DFT results

1. Y8C3NS4 (space group R-3m): r2SCAN energy above the ground-state hull 0.0 meV per atom, cohesive energy of the solid 6.23 eV atom⁻¹, D(E$_{F}$) 0.14 per eV per atom, unenhanced Sommerfeld coefficient γ 5.1 mJ/(mol K²), mass density 4.95 g cm⁻³
2. VSn4 (space group I-42m): PBEsol+DMFT electronic specific-heat coefficient γ 15.575 mJ/(mol K²)
3. Ba6S5I (space group C2/m): r2SCAN+rVV10 energy above the ground-state hull 7 meV per atom, cohesive energy of the solid 4.82 eV atom⁻¹, D(E$_{F}$) 0.23 per eV per atom, unenhanced Sommerfeld coefficient γ 6.5 mJ/(mol K²), mass density 4.55 g cm⁻³, formation energy per atom including spin-orbit coupling -2.306 eV atom⁻¹
4. tetragonal Y$_{2}$ZrN$_{3}$ (space group #139): r2SCAN, harmonic, at constant volume harmonic heat capacity C$_{V}$ at 298 K (r2SCAN) 121.8 J/(mol K)
5. PdPtSb (space group P4/nmm): r2SCAN energy above the ground-state hull 99 meV per atom, cohesive energy of the solid 4.42 eV atom⁻¹, D(E$_{F}$) 0.69 per eV per atom, unenhanced Sommerfeld coefficient γ 4.86 mJ/(mol K²), mass density 12.86 g cm⁻³, formation energy per atom including spin-orbit coupling -0.287 eV atom⁻¹
6. orthorhombic Ti$_{3}$Co$_{5}$Al$_{4}$ (space group #25), under biaxial strain of +4.5% in the (010) plane: PBEsol+DMFT (remark: doubtful: differences from other cells or methods may come from unequal k-meshes, smearings or other settings) electronic specific-heat coefficient γ 26.36 mJ/(mol K²)
7. KCu3F6 (space group P1): r2SCAN energy above the ground-state hull 94 meV per atom, cohesive energy of the solid 3.71 eV atom⁻¹, D(E$_{F}$) 0.26 per eV per atom, unenhanced Sommerfeld coefficient γ 6.2 mJ/(mol K²), mass density 4.37 g cm⁻³
8. tetragonal Ti$_{4}$TaAl$_{5}$ (space group #123): PBEsol+DMFT electronic specific-heat coefficient γ 25.53 mJ/(mol K²)
9. orthorhombic ScZrGe$_{4}$ (space group #38): r2SCAN energy above the ground-state hull 0.0 meV per atom, cohesive energy of the solid 4.82 eV atom⁻¹, D(E$_{F}$) 0.27 per eV per atom, unenhanced Sommerfeld coefficient γ 3.90 mJ/(mol K²), mass density 6.45 g cm⁻³
10. tetragonal KAuO (space group #139): r2SCAN, harmonic, at constant volume harmonic heat capacity C$_{V}$ at 298 K (r2SCAN) 66.0 J/(mol K)
11. trigonal Al$_{2}$WO$_{6}$ (space group #162): r2SCAN vib. entropy (50 K) 2.7 J/(mol K), vib. entropy (100 K) 15.3 J/(mol K), vib. entropy (200 K) 61.2 J/(mol K), vib. entropy (298 K) 112.5 J/(mol K), vib. entropy (600 K) 237.6 J/(mol K), vib. entropy (1000 K) 344.7 J/(mol K)
12. orthorhombic MnPt$_{2}$Cu$_{5}$ (space group #55): r2SCAN energy above the ground-state hull 22 meV per atom, cohesive energy of the solid 4.51 eV atom⁻¹, D(E$_{F}$) 0.27 per eV per atom, unenhanced Sommerfeld coefficient γ 5.12 mJ/(mol K²), mass density 12.31 g cm⁻³, formation energy per atom including spin-orbit coupling -0.239 eV atom⁻¹
13. tetragonal CrFe$_{5}$Zn$_{2}$ (space group #139): PBEsol+DMFT electronic specific-heat coefficient γ 96.08 mJ/(mol K²)
14. Ti2MnZnO6 (space group No. 146): r2SCAN+U C$_{V}$ at 50 K 21 J/(mol K), C$_{V}$ at 100 K 71 J/(mol K), C$_{V}$ at 200 K 150 J/(mol K), C$_{V}$ at 298 K 191 J/(mol K), C$_{V}$ at 600 K 232 J/(mol K), C$_{V}$ at 1000 K 243 J/(mol K)
15. monoclinic Sb$_{3}$Se$_{4}$ (space group #12): r2SCAN+rVV10 energy above the ground-state hull 137 meV per atom, cohesive energy of the solid 2.88 eV atom⁻¹, D(E$_{F}$) 0.27 per eV per atom, unenhanced Sommerfeld coefficient γ 4.48 mJ/(mol K²), mass density 5.57 g cm⁻³, formation energy per atom including spin-orbit coupling -0.132 eV atom⁻¹
16. CrSi2-type NbGe$_{2}$: r2SCAN with the coupling to phonons r2SCAN Sommerfeld coefficient 6.84 mJ/(mol K²) [experiment: Sommerfeld coefficient 7.35 mJ/(mol K²) (by heat capacity, on a single crystal)]